DFT results

Calculations on EuMg3Ge3 (Cmcm) with DFT-r2SCAN yield a europium 5d density of states at the Fermi energy per eV per europium atom of 0.25, a europium 4f density of states at the Fermi energy per eV per europium atom of 0.26, a germanium 4s density of states at the Fermi energy per eV per germanium atom of 0.036 and a germanium 4p density of states at the Fermi energy per eV per germanium atom of 0.11.
Calculations on hexagonal RhFe3NbHf (P6_3mc) with DFT-r2SCAN yield a highest magnetic moment on any atom of 2.65 μ_B, a saturation magnetisation μ_0M_s of 0.00 T, an absolute DOS spin polarization at EF of 0.00 % and an energy of the lowest non-ferromagnetic order relative to the ferromagnetic state of -63 meV per magnetic atom.
With DFT-PBEsol, we obtain for L12 NbCo3 (Pm-3m) a lowest optical-branch frequency at the BZ center (negative for an imaginary mode) of 191.9 cm-1.
With r2SCAN with HSE06 band edges, we obtain for PdCoO2 on BeTe(001) (remark: this method failed a lab check: a barrier's change between two contacts on one III–V crystal; this method failed a lab check: a barrier's change between two nitrides or other such compounds on Si or Ge) a barrier height ΦBn of 2.15 eV and a barrier height ΦBp of 0.26 eV.
With DFT-PBEsol, we obtain for tetragonal CuCo3Cr2 (P4/mmm) a density of states within about 0.2 eV of the Fermi energy of 1.197 states/eV per atom and a near-EF spin polarization of -14.94 %.
Calculations on orthorhombic InBi2O5 (Pnma) with DFT-r2SCAN yield an E_f of -1.30 eV atom⁻¹.
Calculations on K3Na(SeO4)2 (C2/c) with DFT-r2SCAN yield a hull distance of 0.0 meV/atom, a cohesive energy (E_coh) of 3.78 eV atom⁻¹ and a mass per unit volume of 3.19 g/cm³.
With DFT-HSE06, we obtain for Ba4Mg3Zn (P4/mmm) (+1.2% biaxial strain in the (001) plane) a density of states within about 0.2 eV of the Fermi energy of 0.787 states/eV per atom, an energy relative to the unstrained structure of 0.987 meV/atom and an avg. in-plane stress (+ = tension) of 0.373 GPa.
In experiments on Ba2ZnN2 (I4/mmm), the volume is 22.51 Å³/atom (diffraction). Calculations on Ba2ZnN2 (I4/mmm) with DFT-HSE06 yield a V/N of 22.5 Å³/atom.
Calculations on trigonal Hf4In2Na3N8F(0001) (P-3m1) with DFT-r2SCAN yield a surface ionization potential of 1.29 eV.
Calculations on Bi2CuO3(SO4) (C2/c) with DFT-r2SCAN yield a hull distance of 2 meV/atom, a cohesive energy (E_coh) of 4.19 eV atom⁻¹, a mass per unit volume of 6.91 g/cm³ and a ΔEf with SOC of -1.263 eV atom⁻¹.
Calculations on monoclinic ordered AgTe0.5Se0.5S (Cc) with DFT-HSE06 yield a theoretical lowest direct bandgap of 1.89 eV, a theoretical band gap with SOC of 1.80 eV and a theoretical smallest same-k valence-to-conduction gap with SOC of 1.86 eV.
Calculations on Fm-3m CaS(100) on Fd-3m Co3O4(100) with r2SCAN+rVV10 with HSE06 band edges yield a valence-band offset (film minus the substrate) of 0.32 eV and a conduction-band offset (film minus the substrate) of 0.52 eV.
Calculations on cubic Zn4FeTi (F-43m) with DFT-r2SCAN yield a net magnetization of 0.08 Bohr magnetons per atom.
Calculations on rhombohedral Sn2NaSb2 (R-3m) with r2SCAN+rVV10 yield an imaginary part of the dielectric constant due to interband transitions at 3 eV of 21 and an imaginary part of the dielectric constant due to interband transitions at 5 eV of 5.7.
With DFT-r2SCAN, we obtain for tetragonal ScSrGe (P4/nmm) a G of 32.8 GPa, a modulus of elasticity in tension of 79.3 GPa, a Poisson's ratio σ of 0.21, a mass per unit volume of 4.13 g/cm³, a bulk modulus of elasticity of 45.2 GPa and a universal anisotropy factor AU of 0.10.